Computed values

PtAuCu₆ in P4/mmm by GGA-PBEsol -> average DOS within approximately ±0.4 eV of the Fermi level 0.284 states/eV per atom
beta-tellurium(VI) oxide by r²SCAN -> ω_LO,max 873 cm⁻¹
Na4CuAgAs2 in C2/m by r²SCAN -> electron effective mass m* 0.37 m₀
C18H12N2O2 in P-1 by r2SCAN+SOC -> r²SCAN energy gap with spin-orbit interaction 1.32 eV; vs measured: C18H12N2O2 (P-1): optical gap = 2.1 eV (film, UV-Vis absorption onset)
molybdenum(IV) telluride in P6̄2c by HSE -> theoretical lowest direct bandgap 1.49 eV; vs measured: MoTe2 (P63/mmc): smallest direct gap = 1.06 eV (spectroscopic ellipsometry)
Sr₂Pt₄InAl₃ in P4̄m2 by r²SCAN -> Sr 4d contribution to N(E_F) in states per eV per Sr atom 0.37, Pt 5d contribution to N(E_F) in states per eV per Pt atom 0.27, In 5s contribution to N(E_F) in states per eV per In atom 0.060, In 5p contribution to N(E_F) in states per eV per In atom 0.57, Al 3p contribution to N(E_F) in states per eV per Al atom 0.42
Cs₂LiMnO₄ in Cmc2₁ by r2SCAN+U shifted to the HSE06 gap -> RI (long-wavelength limit) 1.81, ε_∞ 3.28, RI at 589 nm 1.86, birefringence in the long-wavelength limit 0.034, 589 nm birefringence 0.041, Abbe number V_d 25
NaLiGa₆Sn₂P₈ in P3m1 by r2SCAN+rVV10 -> D_calc 4.02 g cm⁻³, formation energy ΔE_cp relative to the most competing phases 33 meV per atom, cohesive energy per atom 3.58 eV per atom
scandium sesquiselenide in C2/m by GAM -> lowest zone-centre optic mode frequency (negative when imaginary) 53.42 cm⁻¹
beta-cobalt(II) pyroarsenate in C2/m by r2SCAN+U -> ΔE_hull 22 meV per atom, D_calc 4.80 g cm⁻³
beta-trisilicon tetranitride, O_N-Mg_Si by HSE (remark: the host may rearrange around Mg_Si–O_N(-3); shallow levels aren't counted) -> q_min (most negative stable charge) -3 e
Ba₂SrSn₂O₇ in I4/mmm by HSE -> ε_∞ 3.79, refr. index 1.95, birefringence 0.010, optical reflectivity at photon energies below E_g 0.103, electronic dipole polarizability 20.8 Å³ per formula unit
Ni₃In in Pm3̄m by r²SCAN -> CIELAB lightness 85, a* coordinate in CIELAB color space 0.00, b* (CIELAB color) 12, metric chroma C*_ab 12
SnO (001) on top of Rb₃AuO (100) by r2SCAN+rVV10 with HSE06 band edges -> ΔE_v (SnO relative to Rb₃AuO) 1.16 eV, ΔE_c (SnO relative to Rb₃AuO) 0.428 eV
C₁₁H₁₅ClN₄O in P1̄ by r2SCAN+rVV10 -> average QTAIM atomic volume of C 7.5 Å3, average QTAIM atomic volume of H 6.1 Å3, average QTAIM atomic volume of O 17.7 Å3, average QTAIM atomic volume of N 15.5 Å3, average QTAIM atomic volume of Cl 29.3 Å3
rubidium fluosilicate in Fm3̄m, (111)-oriented surface, terminated by Rb over 3 F, from the bulk band edges by r²SCAN -> surface ionization potential (IP) 8.11 eV
Sr3CuAg2As3 in R32, at 6 GPa by PET-OMat-S (machine-learned potential) -> volume per atom 22.5 Å3/atom
NaTa₃O₈ in Ibam, point defect Ti_Ta, Wyckoff position 8j (0.24, 0.26, 0), chemical potential limit giving the lowest defect formation energy by r2SCAN with HSE06 band edges -> defect formation energy ΔH_D,q (q = 0, E_F = E_V) 2.04 eV, defect formation energy ΔH_D,q (q = -1, E_F = E_V) 2.89 eV
Ta₆MoFe₅ in Cmmm by r2SCAN+SOC -> anisotropy constant K 7.39 MJ/m³, magnetocrystalline anisotropy energy 1.6 meV per magnetic atom
Tl2BaSe2 in R-3m, temperature: 300 by r2SCAN+rVV10 -> r2SCAN BTE lattice thermal conductivity along c at 300 K 0.90 W/m·K
Ca3LaMg8 in R3m by r²SCAN -> plasma frequency 3.2 eV, rms Fermi velocity √⟨v_F²⟩ 0.42 ×10⁶ m/s, logarithmic moment ω_ln of the Eliashberg function 15 meV, α²F(ω)/ω-weighted RMS phonon energy 18 meV, λ⟨ω²⟩ 91 meV², λ-weighted median phonon energy 17 meV
MnNbMoO₆ in P4₂nm by r2SCAN+U -> compression modulus 177 GPa
La₄BiPSe₂ in P2/m by r2SCAN+rVV10 -> real permittivity ε′ at 633 nm 7.3, absorptive part ε_2 of the complex permittivity for 633 nm light 3.6
Pd₈AlSe₂ in C2/m by r²SCAN -> Pd 4d contribution to N(E_F) in states per eV per Pd atom 0.35, Al 3p contribution to N(E_F) in states per eV per Al atom 0.25, Se 4p contribution to N(E_F) in states per eV per Se atom 0.54